Computed values

Crystal & Space group & Case & Functional & Result & lab value \\
\hline
Y$_{2}$NiAl$_{4}$Si$_{2}$ & #139 & - & PBEsol+DMFT & electronic heat capacity coefficient γ 7.380 mJ/(mol K²) & - \\
CoPtNi$_{4}$ & #65 & - & PBEsol+DMFT & electronic heat capacity coefficient γ 108.90 mJ/(mol K²) & - \\
MgGa4Al & P-6m2 & - & DFT (r2SCAN) & energy above hull 87 meV/atom; cohesive energy 2.77 eV/atom; states at Fermi level 0.31 per eV per atom; unenhanced Sommerfeld coefficient 4.38 mJ/(mol K²); density 5.00 g/cm³ & - \\
K$_{2}$AgCu$_{3}$F$_{12}$ & #8 & - & DFT (r2SCAN) & energy above hull 8 meV/atom; cohesive energy 3.49 eV/atom; states at Fermi level 0.22 per eV per atom; unenhanced Sommerfeld coefficient 9.5 mJ/(mol K²); density 3.93 g/cm³ & - \\
La$_{3}$Y$_{13}$O$_{24}$ & #5 & - & DFT (r2SCAN) & vibrational entropy (50 K) 44 J/(mol K); vibrational entropy (100 K) 188 J/(mol K); vibrational entropy (200 K) 536 J/(mol K); vibrational entropy (298 K) 836 J/(mol K); vibrational entropy (600 K) 1460 J/(mol K); vibrational entropy (1000 K) 1952 J/(mol K) & - \\
Ta$_{4}$Mn$_{3}$Co & #47 & - & DFT (r2SCAN) & energy above hull 19 meV/atom; cohesive energy 5.92 eV/atom; states at Fermi level 0.29 per eV per atom; unenhanced Sommerfeld coefficient 5.44 mJ/(mol K²); density 13.84 g/cm³; formation energy with spin-orbit coupling -0.155 eV/atom & - \\
Sc$_{4}$MgIn$_{5}$ & #123 & - & DFT (r2SCAN) & energy above hull 51 meV/atom; cohesive energy 3.44 eV/atom; states at Fermi level 0.60 per eV per atom; unenhanced Sommerfeld coefficient 14.1 mJ/(mol K²); density 5.79 g/cm³ & - \\
NaFe$_{4}$Sb$_{12}$ & #8 & - & PBEsol+DMFT at 600 K with a fixed double counting, paramagnetic & paramagnet's gap by DMFT 0.0 eV; mass enhancement by DMFT 2.28; electronic heat capacity coefficient γ by DMFT, per formula unit 82.7 mJ/(mol K²); largest instantaneous local moment along one axis by DMFT 2.04 μB; paramagnet's largest lasting local moment along one axis by DMFT 1.31 μB & NaFe4Sb12 (Im-3): band gap 0 eV (a metal, no gap), Sommerfeld coefficient 145 mJ/(mol K²) (below 14 K, from the heat capacity, on a polycrystal) \\
monazite-type CaSO$_{4}$ & #14 & - & r2SCAN+rVV10, harmonic & top of the phonon spectrum by r2SCAN 1258 cm⁻¹; vibrational entropy at 298 K by r2SCAN with dispersion forces 103.8 J/(mol K); most imaginary phonon (negative, or 0 if there is none) by r2SCAN 0 cm⁻¹ & CaSO4 (β): standard entropy 25.9 cal/(mol K) (single crystal, 298 K) \\
LaIrPtGa$_{2}$ & #129 & - & DFT (r2SCAN) & energy above hull 0.0 meV/atom; cohesive energy 5.47 eV/atom; states at Fermi level 0.47 per eV per atom; unenhanced Sommerfeld coefficient 5.55 mJ/(mol K²); density 11.52 g/cm³; formation energy with spin-orbit coupling -0.967 eV/atom & - \\
MgRuSn & I4mm & - & DFT (r2SCAN) & energy above hull 18 meV/atom; cohesive energy 3.95 eV/atom; states at Fermi level 0.09 per eV per atom; unenhanced Sommerfeld coefficient 0.66 mJ/(mol K²); density 7.90 g/cm³; formation energy with spin-orbit coupling -0.196 eV/atom & - \\
C8H10O8P2U & P21/c & - & r2SCAN+rVV10 & vibrational entropy (50 K) 38 J/(mol K); vibrational entropy (100 K) 107 J/(mol K); vibrational entropy (200 K) 232 J/(mol K); vibrational entropy (298 K) 342 J/(mol K); vibrational entropy (600 K) 626 J/(mol K); vibrational entropy (1000 K) 905 J/(mol K) & - \\
Sr$_{4}$AlIrO$_{8}$ & #14 & - & DFT (r2SCAN) & energy above hull 5 meV/atom; cohesive energy 5.54 eV/atom; states at Fermi level 0.19 per eV per atom; unenhanced Sommerfeld coefficient 6.2 mJ/(mol K²); density 5.81 g/cm³; formation energy with spin-orbit coupling -2.648 eV/atom & - \\
CaY$_{4}$Cu$_{5}$ & #123 & - & DFT (r2SCAN) & energy above hull 40 meV/atom; cohesive energy 3.98 eV/atom; states at Fermi level 0.58 per eV per atom; unenhanced Sommerfeld coefficient 13.7 mJ/(mol K²); density 5.63 g/cm³ & - \\
MgCdS$_{2}$ & #115 & - & DFT (r2SCAN) & vibrational entropy (50 K) 16.4 J/(mol K); vibrational entropy (100 K) 42.0 J/(mol K); vibrational entropy (200 K) 88.4 J/(mol K); vibrational entropy (298 K) 122.8 J/(mol K); vibrational entropy (600 K) 188.4 J/(mol K); vibrational entropy (1000 K) 238.8 J/(mol K) & - \\
Gd$_{5}$Pb$_{3}$ & #193 & - & DFT (r2SCAN) & isochoric heat capacity (50 K) 127.2 J/(mol K); isochoric heat capacity (100 K) 176.0 J/(mol K); isochoric heat capacity (200 K) 192.8 J/(mol K); isochoric heat capacity (298 K) 196.8 J/(mol K); isochoric heat capacity (600 K) 199.2 J/(mol K); isochoric heat capacity (1000 K) 199.2 J/(mol K) & - \\
AlB$_{3}$P$_{4}$ & #8 & - & DFT (r2SCAN) & mean linear thermal expansion coefficient at 300 K 3.035 10⁻⁶/K; mean Grüneisen parameter at 300 K 0.604; heat capacity at constant pressure at 300 K 134.80 J/(mol K); entropy at 298.15 K 105.52 J/(mol K) & - \\
LiRu3C & Pm-3m & on the lattice of LiFe3C & PBEsol+DMFT & electronic heat capacity coefficient γ 13.725 mJ/(mol K²) & - \\
TiTa$_{3}$Si$_{2}$ & #42 & - & PBEsol+DMFT & electronic heat capacity coefficient γ 9.498 mJ/(mol K²) & - \\
Hf$_{2}$SbSe$_{6}$ & #162 & - & r2SCAN+rVV10, harmonic, at constant volume & harmonic heat capacity at 298 K by r2SCAN 216.0 J/(mol K) & - \\
NiTe$_{2}$ & #58 & - & PBEsol+DMFT & electronic heat capacity coefficient γ 4.320 mJ/(mol K²) & NiTe2 (P-3m1): Sommerfeld coefficient 5.7 mJ/(mol K²) (at low temperatures, from the heat capacity, on a single crystal) \\
AlBP$_{2}$ & #8 & - & DFT (r2SCAN) & mean linear thermal expansion coefficient at 300 K 3.365 10⁻⁶/K; mean Grüneisen parameter at 300 K 0.594; heat capacity at constant pressure at 300 K 73.64 J/(mol K); entropy at 298.15 K 63.40 J/(mol K) & - \\
TiW$_{2}$ & #67 & - & PBEsol+DMFT & electronic heat capacity coefficient γ 7.986 mJ/(mol K²) & - \\
CaIrPdGe2 & I-4m2 & - & DFT (r2SCAN) & energy above hull 41 meV/atom; cohesive energy 4.91 eV/atom; states at Fermi level 0.55 per eV per atom; unenhanced Sommerfeld coefficient 6.50 mJ/(mol K²); density 8.80 g/cm³; formation energy with spin-orbit coupling -0.685 eV/atom & - \\